According to r²SCAN+U, olivine-type CoLiAsO4 has a F_vib(50 K) of 71 meV atom⁻¹, a F_vib(100 K) of 70 meV atom⁻¹, a F_vib(200 K) of 61 meV atom⁻¹, a F_vib(298 K) of 45 meV atom⁻¹, a F_vib(600 K) of -38 meV atom⁻¹ and a F_vib(1000 K) of -203 meV atom⁻¹.
According to DFT-HSE06, defect chalcopyrite CdGa2S4 (I-4) has a cell volume per atom of 23.1 Å³ per atom. In experiments on it, the volume is 22.37 Å³/atom (diffraction).
At the DFT-r2SCAN level, orthorhombic PtMo5Ta6 (#71) shows a n(Ta 5d) per atom summed over filled states of 3.8, an occupied Ta 5d band center relative to the Fermi level of -2.42 eV, a n(Mo 4d) per atom summed over filled states of 5.4, an occupied Mo 4d band center relative to the Fermi level of -2.18 eV, a n(Pt 5d) per atom summed over filled states of 8.7 and an occupied Pt 5d band center relative to the Fermi level of -4.66 eV.
At the DFT-r2SCAN level, orthorhombic CaScO4B (#62) shows an E_f of -3.37 eV/atom.
At the PET-MAD-S 1.6 (machine-learned potential) level, InAu3Sn (Pmmn) shows a shear modulus (VRH average) of 15.11 GPa, a Young's modulus (Voigt–Reuss–Hill average) of 42.56 GPa, a Voigt-Reuss-Hill Poisson ratio ν_VRH of 0.409, a vL (polycrystal) of 2.756 km/s, a S-wave velocity of the polycrystalline material of 1.084 km/s and a θD from elastic constants of 131.9 K.
At the DFT-r2SCAN level, trigonal NpYLaO6 (#163) shows an electron density-of-states effective mass of 21 m_e, a NC (300 K) of 2.5e+21 cm^-3, a CB1–CB2 separation within the CBM spin channel of 0.00 eV, an opposite-spin CB edge relative to the overall CB minimum of 0.08 eV, a hole density-of-states effective mass of 29 m_e and an effective density of states for holes at T = 300 K of 3.9e+21 cm^-3.
According to DFT-HSE06, tetragonal Ni5ZrAs (#123) (remark: doubtful: it includes the strain energy of another functional's geometry) has an E_f of -0.36 eV/atom.
According to r²SCAN with spin–orbit coupling, 2H-MoS2 (#194) (remark: The undoped crystal's own electrons and holes change the coefficient by 10 μV/K or more up to 10¹⁸ per cm³ at 900 K, and the second set's often at heavier doping and lower temperature too. Those values hang on the gap, and on giving electrons and holes the same relaxation time. r2SCAN usually makes a gap too narrow. HSE06 gives these bands a gap of 1.42 eV) has a Seebeck coefficient Sa of the undoped material at 600 K of -194 μV/K, a Seebeck coefficient Sa of the undoped material at 900 K of -90 μV/K and an undoped c-axis Seebeck coefficient at 600 K of 413 μV/K.
At the DFT-r2SCAN level, UCoGe (P63/mmc) shows an average Bader charge of U of 1.42 e, an average Bader charge of Co of -0.48 e and an average Bader charge of Ge of -0.94 e.
According to r²SCAN+U, SrLaFeSnO6 (Pc) has a La quadrupolar coupling constant CQ (absolute value) of 54.5 MHz, a highest pure quadrupole resonance frequency of lanthanum of 11.6 MHz, a zz component of the Fe electric-field-gradient tensor in its principal axis system of 0.36 ×10²¹ V/m², a ηQ(Fe) of 0.65, a zz component of the Sn electric-field-gradient tensor in its principal axis system of 0.94 ×10²¹ V/m² and a ηQ(Sn) of 0.68.
According to DFT-HSE06, monoclinic CdBiBr (#8) has a theoretical band gap of 0.93 eV.
According to r²SCAN with HSE06 band edges, Co on Sc's site in Y5ScN6 (C2/m) (remark: further charges may be stable) has an unpaired electron count at charge +1 of 5, an unpaired electron count at charge 0 of 4 and an unpaired electron count at charge -1 of 3.